DFT results

orthorhombic Nb3PdB6 (Pmmn) was studied in r2SCAN, where its D_calc equals 7.57 g/cc, its E_coh equals 6.69 eV/atom and its Fermi-level density of states equals 0.326 per eV per atom.
Within r2SCAN, hexagonal ZrBeC (P-6m2) is found to have a net magnetization of 0.00 μ_B/atom.
Within r2SCAN, fcc Ca (Fm-3m) (at 0.5 GPa) is found to have a bulk resistivity at room temperature of 6.3 μΩ·cm. Experimentally, Ca (Fm-3m) at ambient pressure has a resistivity of 3.6 μΩ cm (273 K).
trigonal Li2ZrAs2 (P-3m1) was studied in r2SCAN, where its volume per atom equals 18.6 Å³/atom.
Mg2HgIn (P4/mmm) was studied in r2SCAN, where its net magnetization equals 0.00 μ_B/atom.
tetragonal YOCl was studied in HSE06, where its computed bandgap energy equals 6.43 eV.
orthorhombic ScFeB2 (Pnma) was studied in r2SCAN, where its D_calc equals 4.99 g/cc, its energy above the lowest-energy combination of other phases equals 89 meV atom⁻¹, its E_coh equals 5.86 eV/atom and its Fermi-level density of states equals 0.18 per eV per atom.
Within HSE06, rhombohedral Ba2Si5N8 (R3m) is found to have a computed minimum direct energy gap of 3.51 eV. When Ba2Si5N8 (orthorhombic, Pmn21) is measured, the band gap is 4.43 eV (powder, diffuse reflection spectroscopy).
Within r2SCAN, cubic PbPtTe (P2_13) is found to have a D_calc of 11.85 g/cc, an E_coh of 4.01 eV/atom and a Fermi-level density of states of 0.191 per eV per atom.
Within PBE, FeSb (P63/mmc) is found to have a net magnetization of 0.00 μ_B/atom.
Within r2SCAN, rhombohedral AlZrC2 (R-3m) is found to have a bulk modulus of 204 GPa.
Within HSE06, monoclinic TcO(SeO3) (P2_1/m) is found to have a computed bandgap energy of 2.09 eV.